Computed values

HgGaSbS (R3m)
functional: PBEsol+D3(BJ)
E$_{form}$: -0.3 eV atom⁻¹

C2H7ClN4S (P21/c)
functional: r²SCAN+rVV10
modulus of the chlorine nuclear quadrupole coupling e²Qq/h: 3.74 MHz
highest nuclear quadrupole resonance frequency of chlorine: 2.06 MHz

VFe14Al (Cmmm)
functional: r²SCAN
cell volume per atom: 12 Å3/atom

GaNiY$_4$ (P2$_1$/m)
functional: r²SCAN
modulus of the gallium nuclear quadrupole coupling e²Qq/h: 13.2 MHz
highest nuclear quadrupole resonance frequency of gallium: 7.14 MHz

Zn2SnGeS6 (R3)
functional: PET-MAD-S 1.6+D3(BJ) (machine-learned potential)
E$_{form}$: -0.6 eV atom⁻¹

V$_2$AuO$_6$ (Ibam)
functional: HSE06
maximum magnitude of the atomic-sphere moment μ(Au): 0.45 Bohr magnetons

IrScYO$_6$ (P$\bar{3}$1c)
functional: r²SCAN
cohesive energy with SOC: 5.97 eV atom⁻¹

hexagonal close-packed lutecium, +3% isotropic strain within the (11$\bar{2}$0) plane
functional: GGA-PBEsol
electronic DOS in a window of about ±0.2 eV centered on the Fermi energy: 1.768 states/eV per atom
mean carrier speed at the Fermi energy: 2.807 10⁵ m/s
direction-averaged ω$_p$: 4.131 eV
orientationally averaged ρλ figure of merit: 9.720 10⁻¹⁶ Ω m²
strain energy: 16.47 meV/atom
average in-plane stress (tensile positive): 3.021 GPa

HfZrCO (R3m)
functional: r²SCAN
magnetization M: 0.0 μB/atom

Pt$_2$LaBa$_3$O$_9$ (C2/c)
functional: r²SCAN
cell volume per atom: 16 Å3/atom

Ga$_2$NiPd$_3$La$_2$ (P3m1), $\mathrm{Hf_{La}}$ defect (14-fold site), on 1 of 8 sublattice sites
functional: optB88-vdW
electronic DOS in a window of about ±0.4 eV centered on the Fermi energy: 0.588 states/eV per atom

CsYCdSe3 (Cmcm), at 300 K
functional: r²SCAN+rVV10
κ$_L$ along a in a single 100 nm grain: 1.7 W/m·K
b-axis lattice thermal conductivity of a single 100 nm grain: 0.56 W/m·K
intragranular κ$_{lat}$ along the c axis (grain size 100 nm): 1.2 W/m·K

Ba$_2$P$_7$Br(001) slab (P2$_1$/m), P-terminated, with P and Ba beneath
functional: r²SCAN+rVV10
displacement of surface phosphorus atoms away from the middle of the slab: 0.05 angstrom

Ga$_4$PtPdSc$_2$ (Amm2)
functional: r²SCAN
4s orbital population per Ga atom (occupied states): 1.1
centroid of the occupied Ga 4s PDOS (E$_F$ = 0): -6.99 eV
4p orbital population per Ga atom (occupied states): 2.4
centroid of the occupied Ga 4p PDOS (E$_F$ = 0): -3.34 eV

SrSnO3 (Imma), +3.6% uniaxial strain along [010], other dimensions held
functional: HSE06
computed band gap: 3.1 eV
observed: unstrained SrSnO3 (Pnma): optical gap 4.1 eV (roughly, an indirect gap, at an unstated temperature)

CaSrF$_4$ (P4/mmm), absolute temperature 600 K
functional: r²SCAN
cubic anharmonic force as a percentage of the harmonic force at classical thermal displacements: 28
percent 4-phonon contribution to τ⁻¹ of heat-carrying phonons: 17
coherences' conductivity κ$_C$ as a percentage of total lattice thermal conductivity: 16

Co$_3$Fe$_5$ (Cmmm)
functional: r²SCAN
N_3d(E$_F$) of Fe in states/(eV·Fe atom): 0.20
N_3d(E$_F$) of Co in states/(eV·Co atom): 0.18

Sn$_4$V (Im$\bar{3}$m)
functional: r²SCAN
E$_{form}$: 0.0 eV atom⁻¹

Cu3Mg4Fe3Sb2O15 (P-62m)
functional: r²SCAN+U, by a search for non-collinear orders
net moment μ$_{net}$ with unconstrained spin directions: 0.00 μB per formula unit

Na$_3$SrO$_8$ (Fmmm)
functional: r²SCAN
E$_{form}$: -1.1 eV atom⁻¹

SrCuTeF (P4/nmm)
functional: PET-OMAD-S (machine-learned potential)
lowest optical phonon frequency at Γ (imaginary shown as negative): 19.14 cm⁻¹

B2 ZrRu (Pm-3m)
functional: PBEsol+DMFT
long-time d-shell moment in the paramagnet (maximum over sites): 0.000 Bohr magnetons
max. instantaneous d moment: 1.470 Bohr magnetons
m*/m$_{band}$: 1.066

ZrSnS3 (Pnma), holes
functional: HSE06 with spin–orbit coupling
Seebeck coefficient S at T = 300 K and doping concentration 1e+18 cm⁻³: 501 μV/K
Seebeck coefficient S at T = 300 K and doping concentration 1e+19 cm⁻³: 305 μV/K
Seebeck coefficient S at T = 300 K and doping concentration 1e+20 cm⁻³: 128 μV/K
Seebeck coefficient S at T = 300 K and doping concentration 1e+21 cm⁻³: 28 μV/K

BaNiSe$_2$O$_6$ (C2/c)
functional: r²SCAN+U
mean on-site force constant Φ$_{ii}$ of Ba: 87 N/m
mean on-site force constant Φ$_{ii}$ of Ni: 191 N/m
mean on-site force constant Φ$_{ii}$ of Se: 600 N/m
mean on-site force constant Φ$_{ii}$ of O: 233 N/m